First-principles data

We ran r²SCAN+rVV10 on silver bismuth selenide (#164) and found that its B/G is 3.52, its longitudinal sound velocity is 3.36 km s⁻¹, its speed of sound (transverse waves) is 1.52 km s⁻¹, its mean acoustic wave velocity is 1.72 km s⁻¹, its Debye temp. is 176 K and its amorphous limit of the lattice thermal conductivity is 0.42 W/(m K). In the lab, AgBiSe2 (alloy, Fm-3m) shows a longitudinal speed of sound of 2.889 km/s (ultrasonic measurement), a transverse speed of sound of 1.459 km/s (ultrasonic measurement) and a mean speed of sound of 1.636 km/s (Debye average of measured ultrasonic speeds).

We ran r²SCAN+rVV10 on CdRb$_2$Cs$_2$P$_2$ (#166) and found that its B/G is 2.55, its longitudinal sound velocity is 2.65 km s⁻¹, its speed of sound (transverse waves) is 1.35 km s⁻¹, its mean acoustic wave velocity is 1.51 km s⁻¹, its Debye temp. is 129 K and its amorphous limit of the lattice thermal conductivity is 0.25 W/(m K).

When Ga$_4$ZnRh$_5$ (#123) is calculated with r2SCAN (remark: metallic, and in good metals electrons carry most of the heat), the B/G is 2.30, the longitudinal sound velocity is 5.58 km s⁻¹, the speed of sound (transverse waves) is 2.93 km s⁻¹, the mean acoustic wave velocity is 3.27 km s⁻¹, the Debye temp. is 410 K and the amorphous limit of the lattice thermal conductivity is 1.1 W/(m K).

We ran r²SCAN+rVV10 on La$_5$SbTe$_5$ (#12) (remark: metallic, and in good metals electrons carry most of the heat) and found that its B/G is 1.88, its longitudinal sound velocity is 3.66 km s⁻¹, its speed of sound (transverse waves) is 2.04 km s⁻¹, its mean acoustic wave velocity is 2.27 km s⁻¹, its Debye temp. is 203 K and its amorphous limit of the lattice thermal conductivity is 0.39 W/(m K).

When orthorhombic bismuth metasilicate (#36) is calculated with r2SCAN, the B/G is 1.45, the longitudinal sound velocity is 4.28 km s⁻¹, the speed of sound (transverse waves) is 2.56 km s⁻¹, the mean acoustic wave velocity is 2.83 km s⁻¹, the Debye temp. is 350 K and the amorphous limit of the lattice thermal conductivity is 0.90 W/(m K).

When In2HfI6 (R-3) is calculated with r²SCAN+rVV10, the B/G is 2.91, the longitudinal sound velocity is 1.95 km s⁻¹, the speed of sound (transverse waves) is 0.95 km s⁻¹, the mean acoustic wave velocity is 1.06 km s⁻¹, the Debye temp. is 93 K and the amorphous limit of the lattice thermal conductivity is 0.18 W/(m K).

When Cu$_2$La$_2$O$_5$ (#2) is calculated with r2SCAN, the B/G is 2.35, the longitudinal sound velocity is 5.73 km s⁻¹, the speed of sound (transverse waves) is 2.99 km s⁻¹, the mean acoustic wave velocity is 3.34 km s⁻¹, the Debye temp. is 424 K and the amorphous limit of the lattice thermal conductivity is 1.2 W/(m K).

We ran r2SCAN on tritin tetroxide (#55) and found that its B/G is 2.42, its longitudinal sound velocity is 3.24 km s⁻¹, its speed of sound (transverse waves) is 1.67 km s⁻¹, its mean acoustic wave velocity is 1.87 km s⁻¹, its Debye temp. is 219 K and its amorphous limit of the lattice thermal conductivity is 0.57 W/(m K).

We ran r²SCAN+rVV10 on LiSn(NH2)3 (P21/c) and found that its B/G is 2.16, its longitudinal sound velocity is 2.95 km s⁻¹, its speed of sound (transverse waves) is 1.58 km s⁻¹, its mean acoustic wave velocity is 1.76 km s⁻¹, its Debye temp. is 240 K and its amorphous limit of the lattice thermal conductivity is 0.71 W/(m K).

We ran r²SCAN+rVV10 on CaRb$_4$Br$_6$ (#167) and found that its B/G is 1.71, its longitudinal sound velocity is 2.83 km s⁻¹, its speed of sound (transverse waves) is 1.62 km s⁻¹, its mean acoustic wave velocity is 1.80 km s⁻¹, its Debye temp. is 162 K and its amorphous limit of the lattice thermal conductivity is 0.31 W/(m K).

We ran r2SCAN on TiAl$_{10}$Ba$_3$O$_{20}$ (#12) and found that its B/G is 1.88, its longitudinal sound velocity is 7.43 km s⁻¹, its speed of sound (transverse waves) is 4.15 km s⁻¹, its mean acoustic wave velocity is 4.62 km s⁻¹, its Debye temp. is 594 K and its amorphous limit of the lattice thermal conductivity is 1.6 W/(m K).